- CdPb2O2F2 [C2/m]: r2SCAN+rVV10 mean Bader charge (Pb) 1.34 e, mean Bader charge (Cd) 1.37 e, mean Bader charge (O) -1.22 e, mean Bader charge (F) -0.81 e
- glassy As29Te71: r2SCAN+rVV10 (remark: a learned potential made the glass; this method failed its lab check; its conductivities tend to be low) Allen-Feldman thermal conductivity at 300 K 0.132 W/(m K), thermal diffusivity at 300 K 0.112 mm²/s
- Mg3BeO4 [I-42m]: r2SCAN+D3(BJ) calculated smallest direct gap 4.844 eV
- marinite Li2MnS2O8: HSE06 hybrid DFT volume 12.3 Å³ per atom [measured: volume 12.13 Å³/atom (298 K, diffraction)]
- C12H22N6O10 [P-1]: r2SCAN+rVV10 energy above hull 449 meV/atom, cohesive energy 4.28 eV/atom, density 1.58 g/cm³
- CoCa2C [I-42d]: r2SCAN meta-GGA states at the Fermi level per eV per atom of its element (Ca 3d) 0.099, states at the Fermi level per eV per atom of its element (Co 3d) 0.12, states at the Fermi level per eV per atom of its element (C 2p) 0.031
- KAsBrF3 [P-1]: r2SCAN meta-GGA electrons per atom (filled shells, K 3p) 6.0, band centre from the valence band top (filled shells, K 3p) -11.80 eV, electrons per atom (filled shells, As 4s) 1.6, band centre from the valence band top (filled shells, As 4s) -7.79 eV, electrons per atom (filled shells, As 4p) 1.4, band centre from the valence band top (filled shells, As 4p) -4.92 eV
- Cu2InAlSe4 [I-4], interstitial H, in the growth that favours it most: r2SCAN with HSE06 band edges formation energy with Fermi level at valence band top (charge +1) 0.98 eV, formation energy with Fermi level at valence band top (charge -1) 2.94 eV